r2SCAN meta-GGA run on Sr5ZrTi4O15 (R-3m) finished: E_form = -3.48 eV per atom
r2SCAN meta-GGA run on rutile VO2 (P42/mnm) finished: bulk elastic modulus = 242 GPa; vs measured: VO2 (monoclinic M1, P21/c): bulk modulus 213 GPa (300 K, high-pressure powder XRD)
r2SCAN meta-GGA run on Fe3Pt (No. 223) finished: volume = 13.2 Å³/atom; vs measured: Fe3Pt (Pm-3m): volume 14.49 Å³/atom (diffraction)
r2SCAN+U run on Rb3Li2VF9 (No. 12) finished: Vzz(Li) = 0.25 ×10²¹ V/m², quadrupole asymmetry parameter for lithium = 0.01, absolute value of the nuclear quadrupole coupling constant of lithium = 0.243 MHz, frequency of the uppermost Li NQR line = 0.122 MHz, Vzz(V) = 11.2 ×10²¹ V/m², quadrupole asymmetry parameter for vanadium = 0.10
r2SCAN meta-GGA run on Y3Ir3Si (No. 12) finished: resistivity × MFP, worst axis = 49.6 ×10⁻¹⁶ Ω m²
r2SCAN+rVV10 run on C9H8S3 (No. 19) finished: electron effective mass m* = 2.50 mₑ
r2SCAN meta-GGA run on PrNiGa2 (No. 65) finished: width of the hyperbolic frequency range = 0.00 eV, mean interband ε″ (800–2500 nm) = 26
r2SCAN+rVV10 run on melt-quenched amorphous Si75C17O8 (ρ = 2.451 g/cm³) (remark: a learned potential made the glass) finished: isochoric specific heat capacity from harmonic phonons at 500 K = 0.894 J g⁻¹ K⁻¹, isochoric specific heat capacity from harmonic phonons at 600 K = 0.929 J g⁻¹ K⁻¹